formula	space group	system	theory	remark	result	experiment
Zn3TeO6	Ia-3, No. 206	-	r2SCAN	-	volume 11 Å³/atom	Zn3TeO6 (C2/c): volume = 11.32 Å³/atom (293 K, diffraction)
BaAuP	P6_3/mmc, No. 194	electrons in the conduction band	r2SCAN+SOC	The undoped crystal's own electrons and holes change the coefficient by 10 μV/K or more up to 10²⁰ per cm³ at 300 K, up to 10²⁰ at 600 K and up to 10²¹ at 900 K, and the second set's often at heavier doping and lower temperature too. Those values hang on the overlap, and on giving electrons and holes the same relaxation time. r2SCAN can close a real gap	Seebeck coefficient at 300 K (doping 1e+18 per cm³) -28 μV/K; Seebeck coefficient at 300 K (doping 1e+19 per cm³) -29 μV/K; Seebeck coefficient at 300 K (doping 1e+20 per cm³) -35 μV/K; Seebeck coefficient at 300 K (doping 1e+21 per cm³) -32 μV/K	-